DFT results

crystal & symmetry & system & method & remark & result & experiment \\
\hline
WSeS & No. 187 & - & r2SCAN+rVV10 shifted to the HSE06 gap & - & calculated absorption onset energy minus bandgap 0.81 eV; photon energy hν at the 10 per micron onset of direct absorption 2.30 eV; direct absorption coefficient at 589 nm 6.7 per μm; maximum theoretical PV efficiency for a 0.5-micrometer-thick absorber (direct absorption only) 13.2 % & - \\
amorphous Si₀.₅₇Al₀.₄₃O₁.₇₈ & - & - & r2SCAN+rVV10 & a learned potential made the glass & harmonic c_V at 500 K 0.988 J/(g K); harmonic c_V at 600 K 1.05 J/(g K) & - \\
Heusler Co2HfSn & Fm-3m & - & r²SCAN & - & average energy of a set of vacancies 1.42 eV & - \\
CaMg₂Pd & No. 63 & - & r²SCAN & metallic, and in good metals electrons carry most of the heat & K/G 2.32; longitudinal sound velocity v_L 4.55 km s⁻¹; speed of sound (transverse waves) 2.38 km s⁻¹; mean acoustic wave velocity 2.66 km s⁻¹; Debye temp. 278 K; minimal lattice thermal conductivity (k_min) 0.64 W/m-K & - \\
MnBrCl2 & C2/m & - & r2SCAN+U+rVV10 & - & calculated E_g 0.89 eV & - \\
SrRhCuSb₂ & No. 129 & - & r²SCAN & - & Bader volume averaged over Sr sites 19.1 Å^3; Bader volume averaged over Rh sites 21.9 Å^3; Bader volume averaged over Cu sites 16.7 Å^3; Bader volume averaged over Sb sites 27.0 Å^3 & - \\
Hf4Fe4Si7 & I4/mmm & - & r²SCAN & - & magnetization M 0.00 Bohr magnetons per atom & - \\
CrF₄ & No. 15 & - & r2SCAN+U+rVV10 & - & incompressibility 26 GPa & - \\
Rb₄ZnCdGeSn & No. 8 & - & r²SCAN & - & E_form -0.22 eV/atom & - \\
La4Bi2O9 & P1 & La vacancy, site 1a at 0.05 0.68 0.36, in the growth that favours it most & r2SCAN with HSE06 band edges & further charges may be stable & formation energy (charge 0, Fermi level at VBM) 1.46 eV; formation energy (charge -1, Fermi level at VBM) 2.90 eV; formation energy (charge -3, Fermi level at VBM) 5.80 eV & - \\
MnPdAu & No. 8 & - & r2SCAN+SOC & - & Pd orbital moment for magnetization along [301] 0.005 Bohr magnetons; Au orbital moment for magnetization along [301] 0.009 Bohr magnetons; m_orb(Pd) for M ∥ b 0.004 Bohr magnetons; m_orb(Au) for M ∥ b 0.009 Bohr magnetons & - \\
KLiTlBr₃ & No. 11 & - & r2SCAN+rVV10 & - & E_hull 46 meV per atom; cohesive energy per atom 3.07 eV/atom; volumetric mass density 4.01 g/cm3; formation energy per atom including spin-orbit coupling -1.481 eV/atom & - \\
PrTeCl & No. 129 & - & r²SCAN & - & largest local spin magnetic moment μ_spin 1.920 Bohr magnetons & - \\
BeZn₃S₂Se₂ & No. 38 & - & r²SCAN & - & volumetric mass density 4.495 g/cm3; average nearest-neighbor distance 2.277 angstrom; a 3.827 angstrom; b lattice parameter 7.621 angstrom; length of lattice vector c 10.82 angstrom; ⟨d⟩ from the Be site to its 4 NNs 2.237 angstrom & - \\
MgNb & No. 12 & spin-paired calculation & r²SCAN & - & E_form 0.02 eV/atom & - \\
AgF₂H & No. 166 & - & GGA-PBEsol & - & elastic stiffness coefficient c33 72.00 GPa; elastic stiffness coefficient c44 3.47 GPa; Poisson's ratio (Voigt–Reuss–Hill average) 0.469; longitudinal sound velocity v_l (polycrystalline) 3.364 km s⁻¹; transverse wave speed c_T in a polycrystalline solid 0.818 km s⁻¹; Debye temperature (elastic) 116.0 K & - \\
wulfenite (PbMoO₄) & No. 88 & - & r²SCAN & - & a 5.455 angstrom; length of lattice vector c 12.07 angstrom; volumetric mass density 6.792 g/cm3; average nearest-neighbor distance 1.916 angstrom & a = 5.42, c = 12.1 Å (wulfenite), density 6.815 g/cm³ (wulfenite) \\
Sc₂MgC & No. 166 & - & r²SCAN & - & E_form -0.45 eV/atom & - \\
anatase HfO2 & I41/amd & +2% uniaxial strain along [001], other dimensions held & LDA & - & calculated minimum direct band gap 4.518 eV & unstrained HfO2 (monoclinic, P21/c): smallest direct gap 5.61 eV (powder, 300 K, diffuse reflectance) \\
Ag₂CdZn₃Ga₂S₈ & No. 1 & V_Zn center, site 1a: 0.49 0.83 0.76 & r2SCAN with HSE06 band edges & further charges may be stable & emission FWHM at room temperature for electron capture in charge state -1 0.29 eV & - \\
NbP & No. 62 & at the lattice parameters of WP & LDA & - & average DOS within approximately ±0.2 eV of the Fermi level 0.341 states/eV per atom & - \\
CuAgAuAl & F-43m & - & r²SCAN & - & second-order elastic constant C11 147 GPa; second-order elastic constant C12 136 GPa; second-order elastic constant C44 75.8 GPa & - \\
(100) Zn₅In₄Ga₄S₁₇ surface & No. 82 & - & r2SCAN+rVV10 & - & surface energy σ 0.65 J/m² & - \\
Sr₂Ag₅Al₃ & No. 72 & - & r²SCAN & - & average Bader charge of Sr 1.39 e; average Bader charge of Ag -1.05 e; average Bader charge of Al 0.83 e & - \\
KNaCdSnS4 & I-4 & - & HSE & - & calculated smallest direct band-gap energy E_g,dir 3.00 eV; calculated band gap with SOC 3.00 eV; calculated min. direct gap (incl. SOC) 3.00 eV & - \\
BiNiIrO₆ & No. 102 & - & r2SCAN+U & - & E_hull 9 meV per atom; volumetric mass density 8.80 g/cm3; formation energy per atom including spin-orbit coupling -1.017 eV/atom & - \\
SrCaMg4Ga2Sn2 & Amm2 & - & HSE & - & E_form -0.42 eV/atom & - \\
Mn₃Sn & No. 194 & - & HISS & - & magnetization M 2.80 Bohr magnetons per atom & - \\
Mo3PtS4Te4 & R3m & - & r²SCAN & - & volumetric mass density 6.797 g/cm3; average nearest-neighbor distance 2.493 angstrom; a 7.180 angstrom; length of lattice vector c 18.41 angstrom; ⟨d⟩ from the Mo site to its 3 NNs 2.343 angstrom & - \\
CaAlB₁₄ & No. 74 & - & HSE & - & calculated E_g 0.00 eV & - \\
SrCu₂Zn₁₀ & No. 69 & - & r²SCAN & - & σ_abs/V for a small spherical nanoparticle in water at λ = 400–700 nm 12 μm²/μm³; σ_abs/V for a small spherical nanoparticle in water at λ = 700–1350 nm 2.9 μm²/μm³ & - \\
TmCuSn & No. 194 & - & HSE & - & σ_aa/τ at zero doping and T = 300 K 330 ×10¹⁸ per Ω m s; σ_aa/τ at zero doping and T = 600 K 330 ×10¹⁸ per Ω m s; σ_aa/τ at zero doping and T = 900 K 330 ×10¹⁸ per Ω m s; relaxation-time-normalized electrical conductivity of the undoped crystal parallel to the c axis at room temperature 140 ×10¹⁸ per Ω m s; relaxation-time-normalized electrical conductivity of the undoped crystal parallel to the c axis at 600 K 150 ×10¹⁸ per Ω m s; relaxation-time-normalized electrical conductivity of the undoped crystal parallel to the c axis at 900 K 150 ×10¹⁸ per Ω m s & - \\